* Bi2NiOsO8 (space group P-1, #2): r2SCAN+U theoretical SOC-corrected band gap 0.00 eV
* MnPdPt2O6 (space group Cmmm, #65): mBEEF (remark: not the ground state; doubtful: it includes the strain energy of another functional's geometry) ΔE_f -1.00 eV/atom
* β-HfNI, at 300 K: r2SCAN+rVV10 lattice thermal conductivity along the a axis within a single 100 nm grain 12 W/mK, single-grain lattice thermal conductivity κ_l (b axis, 100 nm grain) 12 W/mK, lattice thermal conductivity along the c axis within a single 100 nm grain 0.53 W/mK
* NbB3 (space group C2/c, #15): r²SCAN V/N 8.7 Å^3/atom
* BaAlSiH (space group P3m1, #156): r²SCAN elastic constant C11 132 GPa, elastic constant C12 30.5 GPa, elastic constant C13 24.4 GPa, elastic constant C33 74.2 GPa, elastic constant C44 42.4 GPa, elastic constant C14 -16.1 GPa
* YScIr2 (space group Fm-3m, #225): r²SCAN real relative permittivity (n² − k²) at 633 nm -9.5, ε_2 at 633 nm 10
* PrGdOs2P2O2 (space group P4mm, #99): r²SCAN total magnetization excluding the 4f moments of praseodymium 0.00 μB per formula unit
* C7H10O5 (space group P21, #4), at 6 GPa: PET-OMAD-S+D3(BJ) (machine-learned potential) (remark: without LO-TO splitting) highest phonon wavenumber at q = 0 (without LO–TO splitting) 3120 cm-1
* Y2SiTe (space group R-3m, #166): r2SCAN+rVV10 r2SCAN BTE mean free path Λ_50 at 50% thermal conductivity accumulation at 300 K 45.6 nm, four-phonon contribution to the total scattering rate of heat-carrying phonons at 300 K (BTE, r2SCAN) 13.0 %
* InAlSb2 (space group P-4m2, #115): r²SCAN dE_g/dT at 300 K -0.36 meV/K, zero-point renormalization of the band gap -39 meV, ΔE_g at 300 K relative to the static-lattice gap -121 meV, band gap shift ΔE_g at 300 K relative to 0 K -82 meV, average high-frequency dielectric constant ε_∞ 12.00
* Bi2Ge2Se5 (space group P-3m1, #164): HSE06 theoretical smallest direct band-gap energy E_g,dir 0.62 eV
* rock-salt CsH (space group Fm-3m, #225): RPBE bulk modulus B_0 7 GPa; vs observed: bulk modulus 8.1 GPa (Equation of state fit to V(P) over 0-0.8 GPa)
* Ba8PtAu2In (space group P2/m, #10): r²SCAN position of the highest-frequency peak in the indium NQR spectrum 26.6 MHz
* Sr5Al10Si14O48 (space group P1), (001) surface: r²SCAN surface formation energy 1.32 J/m²
* W5MoAl2 (space group P-4m2, #115): GGA-PBEsol wavenumber of the lowest-lying optical phonon at the Brillouin zone centre (negative if imaginary) 125.8 cm-1, phonon-limited basal-plane resistivity at 300 K 23.65 μΩ-cm, ρ_ph(300 K) along c 21.25 μΩ-cm, electron-phonon coupling strength λ 0.388, conduction-electron mean free path at 300 K 6.088 nm
* GdBiO4 (space group C2/c, #15): r²SCAN site-averaged Gd spin moment (incl. induced contributions) 7 μ_B
* K2ZnBr4 (space group P21, #4): r2SCAN and r2SCAN+rVV10 (remark: signs depend on the cell's orientation) r32 Pockels coefficient -2.73 pm/V, r52 Pockels coefficient 1.00 pm/V, r22 Pockels coefficient 0.49 pm/V, r43 Pockels coefficient -0.47 pm/V, r12 Pockels coefficient -0.22 pm/V, r63 Pockels coefficient 0.15 pm/V
* RbCu2ThCl8 (space group P-1, #2): r2SCAN+U+rVV10 abs(m_spin) on Cu (SOC) 0.31 μ_B
* RbMnPuBr6 (space group P-31c, #163): r2SCAN+U+rVV10 electron density-of-states effective mass 9.5 m_0, N_c at 300 K 7.3e+20 per cm³, energy of the next same-spin conduction band above the lowest conduction band 0.00 eV, hole density-of-states effective mass 20 m_0, effective DOS N_v (T = 300 K) 2.2e+21 per cm³, ΔE to next VB (same spin) 0.15 eV
* Ho3Tl (space group Pm-3m, #221): r²SCAN (remark: 4f moments left out) total magnetic moment per atom 0.41 μB per atom
* CdZnTe2 (space group Cm, #8), In(Zn) center (site 3 of 4), 1 in 12: HSE06 (remark: doubtful: the cell, or its vacuum, may be too small for this result) theoretical largest gap near E_F 1.130 eV
* Ba2ScSbO6 (space group Fm-3m, #225), Si(Sb) center: HSE06 E(0/−) - E_VBM 1.12 eV, E_CBM - E(0/−) 4.23 eV
* Al0.45Mg0.29Hf0.14Si0.12Ox glass: r2SCAN+rVV10 (remark: a learned potential made the glass) density (d) 4.163 g/cm^3, Young modulus 132.267 GPa, ⟨CN_cation⟩ 4.780, average bond distance 1.905 Å, formation energy per atom -3.205 eV/atom
* Cu2SnS3 (space group Imm2), -2% biaxial strain in the (001) plane: GGA-PBEsol V/N 19.3 Å^3/atom; vs observed: unstrained Cu2SnS3 (Cc): volume 20.06 Å³/atom (293 K, diffraction)